DFT results

Calculations on RbAgTiF6 (P312) with DFT-HSE06 yield a minimum optical phonon frequency ω_min at the Γ point (imaginary modes negative) of 24.50 cm⁻¹. With DFT-r2SCAN, we obtain for monoclinic Ba3Pd3Zn3GaSi2 (Cm, monoclinic) a minimum optical phonon frequency ω_min at the Γ point (imaginary modes negative) of 27.38 cm⁻¹. With SevenNet-l3i5 (machine-learned potential), we obtain for trigonal mercury selenide (HgSe) (P3221, trigonal) (-2.25% [1-100] uniaxial strain) a minimum optical phonon frequency ω_min at the Γ point (imaginary modes negative) of 19.49 cm⁻¹. Calculations on trigonal Hf5S3Se5Te2 (P3m1, trigonal) ((0001) in-plane biaxial strain of +4.5%) with rVV10 yield a minimum optical phonon frequency ω_min at the Γ point (imaginary modes negative) of 11.86 cm⁻¹. With HISS, we obtain for orthorhombic BaSrHf2O6 (Imm2, orthorhombic) a minimum optical phonon frequency ω_min at the Γ point (imaginary modes negative) of 21.59 cm⁻¹. With WC, we obtain for LiScNiSn (F-43m) a minimum optical phonon frequency ω_min at the Γ point (imaginary modes negative) of 165.3 cm⁻¹. With BEEF-vdW, we obtain for hexagonal YZn3Al2 (P6/mmm, hexagonal) a minimum optical phonon frequency ω_min at the Γ point (imaginary modes negative) of 51.50 cm⁻¹. Calculations on NbMo3 (Fm-3m) with DFT-HSE06 yield a minimum optical phonon frequency ω_min at the Γ point (imaginary modes negative) of 224.9 cm⁻¹. With MACE-MPA-0 (machine-learned potential), we obtain for cubic LiTiPtGa (F-43m, cubic) a minimum optical phonon frequency ω_min at the Γ point (imaginary modes negative) of 164.9 cm⁻¹. Calculations on rhombohedral GeSbSe3 (R-3, rhombohedral) with r²SCAN+D3(BJ) yield a minimum optical phonon frequency ω_min at the Γ point (imaginary modes negative) of 37.38 cm⁻¹. With DFT-PBEsol, we obtain for trigonal Cd3Zn3S2Se4 (P3m1, trigonal) a minimum optical phonon frequency ω_min at the Γ point (imaginary modes negative) of 25.19 cm⁻¹. Calculations on V2MoRu (P4/mmm) with DFT-PBEsol yield a minimum optical phonon frequency ω_min at the Γ point (imaginary modes negative) of 147.3 cm⁻¹. Calculations on tetragonal Ca2GaNbO6 (I4/m, tetragonal) with DFT-r2SCAN yield a minimum optical phonon frequency ω_min at the Γ point (imaginary modes negative) of -127.1 cm⁻¹. Calculations on ε-dititanium nitride (P42/mnm, tetragonal) ((110) in-plane biaxial strain of -1%) with DFT-PBEsol yield a minimum optical phonon frequency ω_min at the Γ point (imaginary modes negative) of 72.95 cm⁻¹. With DFT-r2SCAN, we obtain for CsNa2BiBr6 (R3) a minimum optical phonon frequency ω_min at the Γ point (imaginary modes negative) of 29.44 cm⁻¹, an average ε_∞ of 3.227, a long-wavelength index of refraction (isotropic average) of 1.796 and an optical birefringence (extraordinary minus ordinary) of -0.017. With DFT-PBEsol, we obtain for Cd6S5Te (P3m1) a minimum optical phonon frequency ω_min at the Γ point (imaginary modes negative) of 20.22 cm⁻¹, a Tr(κ_L)/3 at room temperature of 4.224 W/m·K, a κ_lat ⊥ c at room temperature of 4.920 W/m·K and a direction-averaged lattice contribution to the thermal conductivity at room temperature with every element isotopically pure of 4.350 W/m·K. Calculations on tetragonal ScPd2Cu (P4/mmm, tetragonal) with PET-OMat-S (machine-learned potential) yield a minimum optical phonon frequency ω_min at the Γ point (imaginary modes negative) of 135.3 cm⁻¹. Calculations on Mg2Zn2S3Te (Amm2) (at 3 GPa) with PET-OMat-S (machine-learned potential) yield a minimum optical phonon frequency ω_min at the Γ point (imaginary modes negative) of 40.70 cm⁻¹. Calculations on tetragonal Ca4AsSeSCl (I-4m2, tetragonal) (-1% [100] uniaxial strain) with DFT-PBEsol yield a minimum optical phonon frequency ω_min at the Γ point (imaginary modes negative) of 89.00 cm⁻¹. Calculations on tetragonal Ag2CdSiSe4 (I-42m, tetragonal) (+0.5% [001] uniaxial strain) with SevenNet-l3i5+D3(BJ) (machine-learned potential) yield a minimum optical phonon frequency ω_min at the Γ point (imaginary modes negative) of 19.83 cm⁻¹. With SevenNet-0 (machine-learned potential), we obtain for trigonal NbCo2Cu3Al2 (P3m1, trigonal) a minimum optical phonon frequency ω_min at the Γ point (imaginary modes negative) of 94.55 cm⁻¹. In experiments on unstrained ZnSe (F-43m), the electronic permittivity is 5.9 and the refractive index is 2.41 (infrared). With r²SCAN+D3(BJ)-ATM, we obtain for zinc selenide (ZnSe) (+1.5% [001] uniaxial strain) a minimum optical phonon frequency ω_min at the Γ point (imaginary modes negative) of 206.7 cm⁻¹, an average ε_∞ of 6.401 and a long-wavelength index of refraction (isotropic average) of 2.530. With rVV10, we obtain for monoclinic RbTaSI4 (C2, monoclinic) a minimum optical phonon frequency ω_min at the Γ point (imaginary modes negative) of 42.57 cm⁻¹. With PBEsol+D3(BJ), we obtain for rhombohedral Sr2SI2 (R-3m, rhombohedral) a minimum optical phonon frequency ω_min at the Γ point (imaginary modes negative) of 51.12 cm⁻¹, an average ε_∞ of 4.427, a long-wavelength index of refraction (isotropic average) of 2.104 and an optical birefringence (extraordinary minus ordinary) of -0.004. Calculations on tetragonal YGaOSe2 (P4/nmm, tetragonal) (in the YInOSe2 lattice) with DFT-r2SCAN yield a minimum optical phonon frequency ω_min at the Γ point (imaginary modes negative) of -134.7 cm⁻¹. Calculations on monoclinic In2BiSbS4 (P2/m, monoclinic) with DFT-r2SCAN yield a minimum optical phonon frequency ω_min at the Γ point (imaginary modes negative) of -97.88 cm⁻¹. With PET-OMat-S (machine-learned potential), we obtain for monoclinic Ga5Al3Sb6As2 (Cm, monoclinic) a minimum optical phonon frequency ω_min at the Γ point (imaginary modes negative) of 42.91 cm⁻¹. Calculations on rhombohedral Ga3AlN4 (R3m, rhombohedral) with DFT-r2SCAN yield a minimum optical phonon frequency ω_min at the Γ point (imaginary modes negative) of 107.8 cm⁻¹, a Tr(κ_L)/3 at room temperature of 128.0 W/m·K, a κ_lat ⊥ c at room temperature of 148.3 W/m·K and a direction-averaged lattice contribution to the thermal conductivity at room temperature with every element isotopically pure of 144.2 W/m·K. With PET-OMat-S (machine-learned potential), we obtain for GaBiS2 (P2/c) a minimum optical phonon frequency ω_min at the Γ point (imaginary modes negative) of 33.44 cm⁻¹. Calculations on Nb2Ga (I4/mmm) with SevenNet-0 (machine-learned potential) yield a minimum optical phonon frequency ω_min at the Γ point (imaginary modes negative) of 105.6 cm⁻¹. With DFT-r2SCAN, we obtain for tetragonal Cu2TlAlS4 (I-42m, tetragonal) a minimum optical phonon frequency ω_min at the Γ point (imaginary modes negative) of 60.98 cm⁻¹, a Tr(κ_L)/3 at room temperature of 5.579 W/m·K and a direction-averaged lattice contribution to the thermal conductivity at room temperature with every element isotopically pure of 5.605 W/m·K. Calculations on rhombohedral lead scandium niobate (Pb2ScNbO6) (R-3, rhombohedral) with DFT-r2SCAN yield a minimum optical phonon frequency ω_min at the Γ point (imaginary modes negative) of -78.15 cm⁻¹.